tetragonal Sn4NbTi (I4/mcm) / DFT-r2SCAN (remark: metallic, and in good metals electrons carry most of the heat) / B/G ratio 2.17 / compressional wave velocity 4.49 km s⁻¹ / transverse wave speed c_T 2.40 km s⁻¹ / average acoustic velocity 2.68 km s⁻¹ / Debye temp. 282 K / κ_ph,min 0.65 W/m·K
tetragonal RuTiHf2 (P4/mmm) / TPSS / density of states within about 0.2 eV of the Fermi energy 1.286 states/eV per atom / avg. Fermi velocity v_F 2.935 10⁵ m/s
monoclinic Al2Ca3P4(10-1) (C2/c), Al-terminated, with CaP beneath / DFT-r2SCAN / specific surface energy 0.65 J/m2
monoclinic C6H8N2O2 (P21/c) / rVV10 / average volume per atom 8.5 Å³ per atom; vs lab value: volume = 9.13 Å³/atom (100 K, diffraction)
monoclinic ZnSb2 (P21/c) / HSE06 + spin-orbit coupling / S (undoped, τ ∝ 1/DOS, 600 K) -140 μV/K / S (undoped, τ ∝ 1/DOS, 900 K) 53 μV/K
tetragonal SrSnO3 (I4/mcm), N on O's site, site 4a at 0 0 0.25, in the growth that favours it most / r²SCAN with HSE06 band edges / ΔH_f (E_F = E_VBM + E_g/2) 3.00 eV
monoclinic Cu2F5 (C2/c), 300 K / DFT-r2SCAN / phononic part of the thermal conductivity for heat flow along the crystallographic a axis 3.6 W/m·K / κ_ph ∥ b 5.0 W/m·K / lattice thermal conductivity along the c axis 7.0 W/m·K
GaAl3P2Sb2 (Amm2), -3% uniaxial strain along [001] / DFT-PBEsol / effective mass of electrons 0.14 m_e
Li4Ca2MgSi2N6 (C2/m), La on Ca's site, in the growth that favours it most / r²SCAN with HSE06 band edges (remark: further charges may be stable) / charge-state +1 formation energy (E_F at the VB maximum) -1.53 eV
Ca3Al6N8 (Pbam) / DFT-r2SCAN / average volume per atom 12.3 Å³ per atom
monoclinic Zn3Au7 (C2/m) / DFT-r2SCAN / bulk modulus B 138 GPa
trigonal ThGaInBr6 (P-31c) / r²SCAN+rVV10 / magnitude of C_Q(Ga) 1.94 MHz / highest nuclear quadrupole resonance frequency of gallium 0.968 MHz / zz component of the Th electric-field-gradient tensor in its principal axis system 4.12 ×10²¹ V/m² / Th quadrupolar asymmetry parameter η_Q 0.00 / magnitude of C_Q(Th) 310 MHz / highest nuclear quadrupole resonance frequency of thorium 93.0 MHz